Calculated properties

formula; space group; system; theory; remark; result; measured
Al2Ca4Mg; R-3m; -; r2SCAN; -; "imaginary dielectric function ε2 (interband only) at 3 eV 8.5; imaginary dielectric function ε2 (interband only) at 5 eV 2.6"; -
ErKO8S2; P21/c; -; r2SCAN; 4f levels left out; "E_hull 0.0 meV/atom; D_calc 4.22 g/cm^3"; -
O6PdPuSr2; R-3; -; r2SCAN; -; "Nv at 300 K 2.4e+19 cm^-3; energy separation to the next valence band of the same spin 0.16 eV; magnitude of the VBM offset between spin channels 1.34 eV"; -
SSnTe; Imma; (110) facet, d_slab = 11.1 Å; HSE06; -; calculated band-gap energy 0.65 eV; -
Mg3Ga2; P4/mbm; -; r2SCAN; -; "Fermi-level DOS projected onto Ga 4s orbitals (per eV per Ga atom) 0.064; Fermi-level DOS projected onto Ga 4p orbitals (per eV per Ga atom) 0.51"; -
F22Sr5Zr3; P21212; -; r2SCAN; -; "largest linear electro-optic coefficient 0.41 pm/V; largest EO figure of merit n³r 1.56 pm/V; largest electro-optic n³r normalised to the permittivity along the field 0.16 pm/V"; -
Cs2Li2O4Pu; C2/m; -; r2SCAN; -; "E_hull 0.0 meV/atom; cohesion energy 4.43 eV/atom; D_calc 6.57 g/cm^3; energy of formation including the spin-orbit interaction -2.320 eV/atom"; -
Ba2N2Ni3; Aea2; -; r2SCAN; -; net spin moment 0.17 Bohr magnetons per atom; -
Ge3O8Sn; Immm; Sb replacing Sn (Sb_Sn), growth conditions giving the lowest defect formation energy; r²SCAN with HSE06 band edges; further charges may be stable; defect formation energy of the +1 charge state for EF at the valence band edge -2.90 eV; -
Tm2Mn2O7; Fd-3m; -; r²SCAN+U; -; "mean Bader charge on thulium atoms 2.23 e; mean Bader charge on manganese atoms 2.04 e; mean Bader charge on oxygen atoms -1.22 e"; -
IrO4Sr; C2/c; -; GW (G0W0@r²SCAN); -; "calculated lowest direct bandgap 1.52 eV; renormalisation factor Z at the valence-band maximum 0.66; spectral weight of the quasiparticle peak at the CBM 0.67"; -
FO7W3; Cmmm; -; r²SCAN+U; -; "relative change in magnetic moment per unit volumetric strain, (dM/M)/(dV/V) 1.20; bulk modulus (K) 262 GPa"; -
Cl6MnNaRb; P312; -; r²SCAN+U+rVV10; -; "electron mass m* in the basal (ab) plane 11 m_0; electron effective mass along [001] 7.8 m_0"; -
CoLa2NRh; P4/mmm; -; r2SCAN; -; "G-modulus 40.1 GPa; elastic modulus 107 GPa; transverse contraction ratio 0.34; D_calc 7.76 g/cm^3; bulk modulus (K) 108 GPa; elastic anisotropy index Aᵁ 1.7"; -
Cu4Te4Zr; I-42m; -; r²SCAN+rVV10 and r²SCAN; -; "maximum squared thickness-shear coupling factor 0.0 %; maximum effective transverse piezoelectric coefficient e31,f 0.02 C/m2; max. energy harvesting FoM 0 GPa"; -
NbRu5; P-62m; -; PET-OMAD-S (machine-learned potential); -; min. optical phonon freq. at Γ (imag. as negative) 162.1 cm⁻¹; -
Heusler AlMnRh2; -; -; r2SCAN; -; bulk modulus B0 198 GPa; -
Fr2O3Pu; Cmc21; -; r²SCAN+rVV10; -; Pu-site μ_spin magnitude (incl. SOC) 3.05 Bohr magnetons; -
C6H5N2NaO6; C2; -; r²SCAN+rVV10; -; "exfoliation energy E_exf with the layer frozen at its bulk geometry 32.8 meV/Å²; stacking period per layer in the parent crystal 5.67 Å; nearest atom-pair distance across the interlayer gap 2.00 Å"; -
GeLiNaO6Te; R3; (0001) in-plane biaxial strain of +2%, no out-of-plane cell relaxation; PBEsol; -; average electron effective mass 0.47 m_0; -
F4GaH4N; I4/mcm; holes; r²SCAN+SOC; The holes are so heavy that they may hop rather than move in bands, which the calculation assumes; "S (600 K, doping 1e+18 cm⁻³) 877 μV/K; S (600 K, doping 1e+19 cm⁻³) 679 μV/K; S (600 K, doping 1e+20 cm⁻³) 481 μV/K; S (600 K, doping 1e+21 cm⁻³) 283 μV/K"; -
LuNaO2; P63/mmc; at 2 GPa; r2SCAN; -; ε(0) 13.0; -
Ba3CaO8Ti2; P-3m1; -; r2SCAN; has imaginary modes; "most negative vibrational frequency of the lattice -79 cm⁻¹; maximum phonon frequency 896 cm⁻¹; highest Γ-point LO phonon wavenumber 896 cm⁻¹"; -
Sc2WO6; P42/mnm; electrons; r²SCAN+SOC; -; "S (600 K, doping 1e+18 cm⁻³) -730 μV/K; S (600 K, doping 1e+19 cm⁻³) -532 μV/K; S (600 K, doping 1e+20 cm⁻³) -334 μV/K; S (600 K, doping 1e+21 cm⁻³) -140 μV/K"; -
CaFe2AsN; Cmcm; -; r²SCAN+SOC; -; "magnetocrystalline anisotropy energy per unit volume 2.15 MJ/m³; magneto-crystalline anisotropy energy E_MCA 0.48 meV per magnetic atom"; -
C22H34MnN6O12; P-1; -; r²SCAN+rVV10; -; bulk modulus B0 22 GPa; -
Ga2IrRu; Fm-3m; -; r2SCAN; -; DOS(EF) 0.24 per eV per atom; -
Cu3Sc; Pmmn; -; r2SCAN; -; "imaginary dielectric function ε2 (interband only) at 3 eV 12; imaginary dielectric function ε2 (interband only) at 5 eV 9.6"; -
LaY2Pd9; R-3m; -; r2SCAN; -; "EFG Vzz (La) 12.5 ×10²¹ V/m²; La quadrupolar asymmetry parameter ηQ 0.00; magnitude of the La quadrupole coupling constant 62.4 MHz; frequency of the uppermost La NQR line 13.4 MHz; EFG Vzz (Y) 2.13 ×10²¹ V/m²; Y quadrupolar asymmetry parameter ηQ 0.00"; -
Y3Se; P-6m2; -; r²SCAN+rVV10; -; formation energy -0.93 eV/atom; -
Co4Ge2Hf3Si2; Immm; -; r2SCAN; -; "mean Bader charge on hafnium atoms 1.64 e; mean Bader charge on cobalt atoms -0.53 e; mean Bader charge on germanium atoms -1.12 e; mean Bader charge on silicon atoms -0.27 e"; -
hcp Mg; P63/mmc; -; r2SCAN; -; "second-order elastic constant C11 69.1 GPa; second-order elastic constant C12 29.7 GPa; second-order elastic constant C13 21.3 GPa; second-order elastic constant C33 75.6 GPa; second-order elastic constant C44 22.7 GPa"; C11 59.43 GPa (single crystal, 298 K, adiabatic, ultrasonic pulse), C12 25.6 GPa (single crystal, 298 K, adiabatic, ultrasonic pulse), C13 21.57 GPa (single crystal, 300 K), C33 59.4 GPa (hexagonal, single crystal), C44 16.3 GPa (hexagonal, single crystal, 298 K, adiabatic)